DFT results

F-43m InP(110) covered by P2_13 ZrOS(110) / r2SCAN+rVV10 / work of separation 1.34 J/m² / shortest distance across 2.43 Å / interface dipole -0.193 eV
Rb3Cr3Se5S (space group Cm) / MACE-MPA-0 (machine-learned potential) / transverse speed of sound in a polycrystal 2.285 km/s / elastic Debye temperature 260.0 K
Ag2CaGeS4 (space group I-42m), -1.5% [001] uniaxial strain / DFT-LDA / density of states within about 0.2 eV of the Fermi level 0.013 states/eV per atom
calcium copper cobalt oxide (CaCu3Co4O12) (space group Im-3) / r²SCAN / energy of formation -1.27 eV/atom
Sc-Ti-Al compound Sc2TiAl3 (space group Imma) / r²SCAN / net moment 0.00 μB/atom
Ca2PdCu3Ge4 (space group P-4m2) / r²SCAN / wavelength (dip in reflectance) 430 nm / reflectance (dip in reflectance) 29 %
barium aluminum telluride (BaAl2Te4) (space group Cccm) / r2SCAN with spin–orbit coupling / undoped carriers of each sign (900 K) 1e+15 per cm³
potassium lead tin bromide (KPbSnBr6) (space group P-31c) / r2SCAN+rVV10 / other spins edge below the valence band top 1.21 eV / other spins edge above the conduction band bottom 2.34 eV
nickel ruthenium fluoride (NiRuF6) (space group R-3) / r2SCAN+U / hole mass (in the ab plane) 17 m_e / hole mass (along c) 12 m_e
a-Al2O3-WO3 (26.1 mol% WO3, balance Al2O3) / r²SCAN (remark: a learned potential made the glass) / static dielectric constant 8.571
EuF3 (space group Pnma) / revPBE+D3 / net moment 1.50 μB/atom
MgRu2Ge2 (space group P4/mbm) / r²SCAN / reflectance (450 nm) 39 % / reflectance (550 nm) 48 % / reflectance (633 nm) 47 % / reflectance (650 nm) 47 %
strontium nickel germanide (SrNiGe3) (space group I4mm) / r²SCAN / superconducting temperature at other mu star (0.10) 0.88 K / superconducting temperature at other mu star (0.16) 0.14 K
Ca-Ag-Sn compound CaAg9Sn2 (space group R-3m) / r²SCAN / interband ε2 (3 eV) 7.9 / interband ε2 (5 eV) 3.6
calcium iron fluoride (CaFeF6) (space group P-1) / r2SCAN+U (remark: has imaginary modes) / most imaginary phonon frequency -45 cm-1 / highest phonon frequency 723 cm-1 / highest longitudinal phonon frequency at gamma 723 cm-1
aluminium arsenide / r2SCAN with spin–orbit coupling / undoped Seebeck coefficient (900 K) -307 μV/K
lanthanum zinc oxide (La2Zn2O5) (space group Pnma), (100)-oriented surface, terminated by 2 O, with O beneath / r²SCAN / computed gap at face 2.05 eV
ordered Hg0.5Zn0.5Te (space group Pmn2_1) / r2SCAN and r2SCAN+rVV10 / static permittivity 14.5
magnesium mercury zinc selenide (Mg2HgZnSe4) (space group I-42m), zinc-on-magnesium antisite, at the allowed chemical potentials that minimize its formation energy / r2SCAN+rVV10 with HSE06 band edges / formation energy with Fermi level at valence band top (charge +2) 0.32 eV / formation energy with Fermi level at valence band top (charge 0) 0.00 eV
Ba4Ga6O12S (space group I-43m) / r²SCAN / nearest neighbours (Ga–O) 1.83 Å / nearest neighbours (Ba–O) 2.65 Å / nearest neighbours (Ba–S) 3.12 Å
LaYO3 (space group Ibca) / r²SCAN / specific heat at 300 K 0.385 J/(g K)
magnesium niobium cobalt boride (Mg2NbCo5B2) (space group P4/mbm) / r²SCAN / electrons per atom (filled shells, Nb 4d) 4.4 / band centre from the Fermi level (filled shells, Nb 4d) -3.03 eV / electrons per atom (filled shells, Co 3d) 8.0 / band centre from the Fermi level (filled shells, Co 3d) -2.00 eV / electrons per atom (filled shells, B 2p) 2.8 / band centre from the Fermi level (filled shells, B 2p) -4.28 eV
Nb-Mo-Ir compound Nb14MoIr (space group P4/mmm) / r²SCAN / absorption of a small sphere in water (400 to 700 nm) 12 μm²/μm³ / absorption of a small sphere in water (700 to 1350 nm) 3.8 μm²/μm³
Sc-Mg-Mn compound Sc2MgMn (space group P4/mmm) / r²SCAN / mean Bader basin volume (Sc) 15.3 Å³ / mean Bader basin volume (Mg) 22.2 Å³ / mean Bader basin volume (Mn) 32.9 Å³
SbO2F (space group Cc), oxygen monovacancy, Wyckoff position 4a at (0.07, 0.08, 0.75), chemical potentials set by the host's decomposition phases / r2SCAN with HSE06 band edges (remark: further charges may be stable) / formation energy with Fermi level in mid gap 1.49 eV
a-PbO-Nb2O5-ZrO2-Bi2O3 (molar ratio 54.5:16.4:24.2:4.8) / r2SCAN+rVV10 (remark: a learned potential made the glass; the cells have voids; this method failed its lab check; its conductivities tend to be low) / Allen-Feldman thermal conductivity (100 K) 0.258 W/(m K) / Allen-Feldman thermal conductivity (150 K) 0.346 W/(m K) / Allen-Feldman thermal conductivity (200 K) 0.410 W/(m K) / Allen-Feldman thermal conductivity (250 K) 0.455 W/(m K) / Allen-Feldman thermal conductivity (400 K) 0.527 W/(m K) / Allen-Feldman thermal conductivity (500 K) 0.549 W/(m K)
I-42d MgGeAs2(101) on I-42d AgGaSe2(101), fit 2 / HSE (remark: this method missed its lab check) / valence offset (film less substrate) 0.40 eV / conduction offset (film less substrate) 0.53 eV
P-3m1 SrMg2Bi2(10-11) on a R-3m B(10-11) substrate / r2SCAN+rVV10 with HSE06 band edges / conduction offset (film less substrate) -1.48 eV
Ca2NiN2 (space group I4/mmm) / r²SCAN / density 3.63 g/cm³ / energy above competing phases -55 meV/atom / cohesive energy 4.53 eV/atom
Al2MgSiN4 (space group I-42m) / a hybrid's calculation of manganese's light (HSE06 ΔSCF on r2SCAN+U's structure, scaled to measurement) / energy of Mn²⁺'s emission 1.951 eV
Mg-Zr-Rh-Pd compound MgZrRhPd (space group F-43m) / r²SCAN / mean Bader basin volume (Mg) 5.5 Å³ / mean Bader basin volume (Zr) 13.4 Å³ / mean Bader basin volume (Rh) 24.8 Å³ / mean Bader basin volume (Pd) 23.2 Å³
Zr3PdPt2ZnIn2 (space group Amm2) / r²SCAN / states at the Fermi level per eV per atom of its element (Zr 4d) 0.43 / states at the Fermi level per eV per atom of its element (Pd 4d) 0.10 / states at the Fermi level per eV per atom of its element (Pt 5d) 0.12 / states at the Fermi level per eV per atom of its element (Zn 3d) 0.005 / states at the Fermi level per eV per atom of its element (In 5s) 0.018 / states at the Fermi level per eV per atom of its element (In 5p) 0.23